compound	space group	system	theory	remark	result	observed
silicon-arsenic-tellurium glass (18 at.% Si, 12 at.% As and 70 at.% Te)	-	-	a learned potential	-	ρ_mass 4.867 g/cm3; atomic density (N) 28.354 atoms/nm³; mean coordination number 2.569	-
LaCrFe11	Imm2, no. 44	-	r2SCAN meta-GGA	-	modulus of the chromium nuclear quadrupole coupling e²Qq/h 10.3 MHz; highest NQR transition frequency for Cr 5.65 MHz	-
AuI	P42/ncm	holes	HSE06 with spin–orbit coupling	-	maximum S²σ/τ at room temperature for abs(S) ≥ 100 μV/K 3.0 ×10¹⁰ W/(m K² s); maximum S²σ/τ at 600 K for abs(S) ≥ 100 μV/K 8.3 ×10¹⁰ W/(m K² s)	-
C14 YMg2	P63/mmc	-	r2SCAN meta-GGA	-	C11 85.1 GPa; C12 28.7 GPa; C13 20.5 GPa; C33 93.8 GPa; C44 22.8 GPa	-
ordered Sc0.5Al0.5N	Pmmm, no. 47	-	DFT (PBEsol)	-	volume 9.8 Å^3/atom	-
K2V3O8 fresnoite	-	-	r2SCAN+U	the magnetic order is undecided	maximum local magnetic moment 0.66 Bohr magnetons; spontaneous magnetization 0.06 T; FM stabilisation energy against the most favourable competing order 0.0 meV per magnetic atom	ordered moment = 0.72 μB (single crystal, for V, 1.6 K, single-crystal neutron diffraction)
MgAl2SiN4	I-42m, no. 121	point defect Ni(Mg)	HSE06 hybrid DFT	-	donor level (+/0) above Ev 1.00 eV; donor level (+/0) below Ec 3.48 eV; acceptor level (0/-) above Ev 3.55 eV; acceptor level (0/-) below Ec 0.93 eV	-
Ag2CuAl9	P-3m1, no. 164	-	HSE06 hybrid DFT	doubtful	DOS near EF (about ±0.4 eV) 0.265 states/eV per atom	-
SrPdSi(210) surface	P2_13, no. 198	-	r2SCAN meta-GGA	-	electron work function 3.38 eV	-
Al2CO	I-42d	-	r2SCAN meta-GGA	-	number of electrons in occupied 3p states per Al atom 1.2; occupied Al 3p band center relative to the valence band maximum -5.30 eV; number of electrons in occupied 2p states per C atom 4.0; occupied C 2p band center relative to the valence band maximum -1.61 eV; number of electrons in occupied 2p states per O atom 5.1; occupied O 2p band center relative to the valence band maximum -5.73 eV	-
TiCo6Ga5	Cmmm, no. 65	-	r2SCAN meta-GGA	-	mean atoms-in-molecules (AIM) basin volume for Ti 9.0 Å^3; mean atoms-in-molecules (AIM) basin volume for Co 12.4 Å^3; mean atoms-in-molecules (AIM) basin volume for Ga 11.8 Å^3	-
Hf5Fe4Ge	P4/mmm	-	DFT (PBEsol)	-	a 3.050 Å; lattice parameter c 16.77 Å; mass per unit volume 12.65 g/cm3; mean NN distance 2.703 Å	-
Ag2AlCr2S6	C2/m, no. 12	-	r2SCAN meta-GGA	-	total magnetic moment per atom 0.00 μB per atom	-
NaAu(IO3)4	P1, no. 1	electron self-trapping	r2SCAN meta-GGA	-	polaron stabilization energy 0.87 eV; depth of the level below the bottom of the conduction band 1.74 eV; structural distortion energy ΔE_dist 0.87 eV	-
NaLi2CoF6	P1, no. 1	-	HSE06 hybrid DFT	-	theoretical bandgap 4.31 eV	-
Sn4CdHg3Se8	R3m	-	PET-MAD-S 1.6+D3(BJ) (machine-learned potential)	-	highest Γ-point phonon frequency of the simulation cell 218.1 cm^-1; ΔE_mix vs. R3m SnHgSe2 and R3m SnCdSe2 -0.816 meV/atom	-
PbHfS3	Pnma, no. 62	hole transport	r2SCAN with spin–orbit coupling	-	Seebeck coefficient (1e+18 cm⁻³ doping, 900 K) 699 uV/K; Seebeck coefficient (1e+19 cm⁻³ doping, 900 K) 501 uV/K; Seebeck coefficient (1e+20 cm⁻³ doping, 900 K) 304 uV/K; Seebeck coefficient (1e+21 cm⁻³ doping, 900 K) 126 uV/K	-
MgSc5N6	C2/m, no. 12	-	r2SCAN meta-GGA	-	free-carrier plasma energy without interband screening 2.96 eV; lowest plasmon energy 12.47 eV; solar absorptance αs (opaque) 67 %; visible light transmittance of a 10 nm film 65 %; width of the hyperbolic frequency range 0.00 eV; absorptive part ε2 of the interband dielectric function averaged from 800 to 2500 nm 10	-
NiFeTe2	P-4m2, no. 115	-	r2SCAN+rVV10	-	principal EFG component Vzz at the Te site 19.1 ×10²¹ V/m²; Te-site field-gradient asymmetry parameter 0.27	-
SrMg9Cu3	C2/m, no. 12	-	r2SCAN meta-GGA	-	principal EFG component Vzz at the Sr site 1.25 ×10²¹ V/m²; Sr-site field-gradient asymmetry parameter 0.87; modulus of the strontium nuclear quadrupole coupling e²Qq/h 9.21 MHz; highest NQR transition frequency for Sr 1.44 MHz	-
tetragonal Ga2AsP(001) [zincblende (100)] on top of stannite Ag2ZnSnS4(001)	-	-	r2SCAN+rVV10 with HSE06 band edges	-	barrier height for holes going from Ga2AsP to Ag2ZnSnS4 1.28 eV; barrier height for electrons going from Ag2ZnSnS4 to Ga2AsP 1.71 eV	-
Pb2SSe	Pmmm	Cl substituting for Se (site 2 of 2), 1 in 6	MACE-MPA-0 (machine-learned potential)	-	ΔE_sub -0.55 eV	-
Sc3SiS2	Immm, no. 71	-0.5% (001) biaxial strain	HSE06 hybrid DFT	-	volume 18.4 Å^3/atom	-
W4ReMo3Sn4	Amm2, no. 38	-1.5% (100) biaxial strain	r2SCAN meta-GGA	-	longest Re bond length in the first coordination shell 3.173 Å; strain perpendicular to the (100) plane 0.947 %	-
Ba2AgZn4Ga3	P-4m2, no. 115	-	r2SCAN meta-GGA	-	free-carrier plasma energy without interband screening 4.19 eV; minimum Drude plasma frequency over polarization directions 3.20 eV; lowest plasmon energy 10.84 eV; quasi-static Q_LSPR (−ε1/ε2) at 633 nm 0.29; solar absorptance αs (opaque) 37 %; visible light transmittance of a 10 nm film 25 %	-
CaLa4Te5	I4/mmm, no. 139	-	r2SCAN meta-GGA	-	Drude plasma energy 3.9 eV; r.m.s. band velocity at the Fermi level 0.57 ×10⁶ m/s; density of states at the Fermi level for both spins 0.61 per eV per atom; EPC constant λ 0.43; transport electron-phonon coupling constant 0.52; λtr-weighted median phonon energy 8.8 meV	-
Sn2NbSiS6	P1, no. 1	-	r2SCAN+rVV10	-	maximum local magnetic moment 0.40 Bohr magnetons; spontaneous magnetization 0.00 T; abs((N_↑ − N_↓)/(N_↑ + N_↓)) at EF 0.00 %; FM stabilisation energy against the most favourable competing order -9 meV per magnetic atom	-
LiMnVO4	Cmcm	-	Meep, on r2SCAN+U with the gap of HSE06	-	wire-grid polarisation extinction ratio for 365 nm light 0.6 dB; pass-axis transmittance of the wire grid at 365 nm 96 %	-
BaZrSiO5	C2/c	(130) surface, ending in 2 O over O, from the bulk band edges	r2SCAN meta-GGA	-	surface ionisation energy 6.44 eV	-
Sr4NiRuO8	Cmmm	-	r2SCAN meta-GGA	-	ΔEf -2.35 eV atom⁻¹	-
Sr6YGa(BO3)6	R-3	electrons	r2SCAN with spin–orbit coupling	-	highest power factor normalised by the relaxation time at room temperature 3.0 ×10¹⁰ W/(m K² s); highest power factor normalised by the relaxation time at 600 K 8.1 ×10¹⁰ W/(m K² s); highest power factor normalised by the relaxation time at 900 K 14 ×10¹⁰ W/(m K² s)	-
germanium-silicon-tellurium-selenium glass (20 at.% Ge, 30 at.% Si, 19 at.% Te and 31 at.% Se)	-	-	r2SCAN+rVV10	a learned potential made the glass	dens. 4.11 g/cm3	-